- trigonal Ca3Al3NbSi2O14 (P321), Nb-site vacancy (VNb): r2SCAN with HSE06 band edges (4-/5-) transition level above the valence band 3.82 eV, (4-/5-) transition level below the conduction band 1.78 eV
- amorphous Zn49Sn29Al12Ga10 oxide: r2SCAN+rVV10 (remark: a learned potential made the glass) material density 5.66 g/cc
- monoclinic Cu2MgSiTeSe3 (Cm), (110) facet, terminated by half a plane of Mg over Te and, on the other side, terminated by half a plane of Mg over Se: r2SCAN mean E_surf 0.46 J/m^2, mean tensile surface stress τ (in-plane average) -0.2 N/m
- tetragonal TiPd9Sn2 (P4/mmm): r2SCAN occupation n_5p per Sn atom 2.4, occupied Sn 5p band centre relative to E_F -4.43 eV
- La2IrZn5 (Cmcm): r2SCAN occupation n_3d per Zn atom 10, occupied Zn 3d band centre relative to E_F -7.36 eV
- CaSi2O5 (P-1): a hybrid's calculation of manganese's light (HSE06 ΔSCF on r2SCAN+U's structure, scaled to measurement) luminescence energy of divalent manganese 2.303 eV
- AlB2-type ZrB2: vdW-DF-cx B_0 245 GPa; vs measured: bulk modulus = 215 GPa (AlB2 type)
- orthorhombic AgTa3O8 (Ibam): r2SCAN avg. on-site spring constant k of Ag 41 N/m, avg. on-site spring constant k of Ta 478 N/m, avg. on-site spring constant k of O 250 N/m
- monoclinic Ba3Ca2Au2 (C2/m): r2SCAN C11 30.2 GPa, C12 13.8 GPa, C13 7.4 GPa, C22 38.4 GPa, C23 13.1 GPa, C33 26.1 GPa
- orthorhombic Bi2WO6 (Aea2), inner-shell 4f electrons of W atoms, reference: tungsten, in space group 229: r2SCAN BE relative to the VBM 33.12 eV, core-level shift 1.72 eV, initial-state shift 0.37 eV, final-state contribution to the CLS 1.34 eV
- LaTaNbRu3 (I4/mmm): HSE03 computed energy gap 0.0 eV
- trigonal LaRh2O6 (P-31m): r2SCAN + SOC magnetic anisotropy constant K 2.33 MJ/m³, MAE 0.87 meV per magnetic atom
- tetragonal Zn3BeSe4 (I-42m), Se on the Zn site (SeZn), 4d site at (0, 0.5, 0.25): r2SCAN with HSE06 band edges (remark: further charges may be stable) ZPL for capture of a valence-band hole (initial charge state -1) 1.96 eV, relaxation energy for hole capture in charge state -1 0.92 eV, mean phonon energy of the q → q + 1 hole-capture transition with q = -1 16 meV, lower bound on the HR factor for hole capture at charge -1 58.4, ΔE_b (classical, nonradiative hole capture, q = -1) 0.29 eV, PL band maximum ħω_max for radiative capture of a VBM hole in charge state -1 1.04 eV
- cubic RhSi(100)/tetragonal Sr4As2O(001) junction: r2SCAN+rVV10 (remark: this method failed a lab check: work of separation) work of separation 1.51 J/m^2
- Zn8S3Se4Te (Pm), Br substituting for S (site 1 of 3), 1 in 6: r2SCAN+rVV10 computed width of the largest electronic gap close to E_F 1.352 eV, computed highest occupied to lowest unoccupied eigenvalue gap 0.000 eV
- tetragonal BaAu2GaSn (P4/nmm): r2SCAN absolute value of the nuclear quadrupole coupling constant of gallium 3.46 MHz, highest nuclear quadrupole resonance frequency of gallium 1.73 MHz, electric field gradient V_zz at Sn 6.28 ×10²¹ V/m², tin electric field gradient (EFG) asymmetry parameter 0.00